Simulation summary

We ran PBEsol+DMFT on Sc2PdZn in P4/mmm and found that its Sommerfeld coefficient γ is 5.900 mJ/(mol K²).
We ran DFT-r2SCAN on CaCu₂Ga₃ in P6/mmm and found that its energy above hull (E_hull) is 18 meV per atom, its cohesion energy is 3.41 eV per atom, its density of states at the Fermi energy is 0.24 per eV per atom, its γ_band is 3.36 mJ/(mol K²) and its volumetric mass density is 6.30 g/cm³.
When Y₅NiSe₄ in I4/m (+1.6% biaxial strain in the (001) plane) is calculated with PBEsol+DMFT, the Sommerfeld coefficient γ is 17.63 mJ/(mol K²).
We ran DFT-r2SCAN on Sc₆FeTe₂ in P6̄2m and found that its energy above hull (E_hull) is 0.0 meV per atom, its cohesion energy is 4.36 eV per atom, its density of states at the Fermi energy is 0.85 per eV per atom, its γ_band is 17.91 mJ/(mol K²), its volumetric mass density is 4.86 g/cm³ and its E_form (SOC) is -0.648 eV per atom. As measured, it has a Sommerfeld coefficient of 72.99 mJ/(mol K²) (from 1.9 to 3.5 K, from the heat capacity, on a polycrystal).
We ran PBEsol+DMFT on ScPtPdCd in I4̄m2 and found that its Sommerfeld coefficient γ is 4.756 mJ/(mol K²).
When Co₂Al₂Si in P3̄m1 (-1% uniaxial strain along [0001]) is calculated with PBEsol+DMFT, the Sommerfeld coefficient γ is 8.975 mJ/(mol K²).
When amorphous Si70C13H12N5 at 2.350 g/cm³ is calculated with r2SCAN+rVV10 (remark: a learned potential made the glass), the vibrational entropy at 300 K is 1.85 k_B per atom and the zero-point vibrational energy is 92.5 meV per atom.
We ran PBEsol+DMFT on TaCo₂ in Fd3̄m (-3% uniaxial strain along [111]) and found that its Sommerfeld coefficient γ is 17.646 mJ/(mol K²).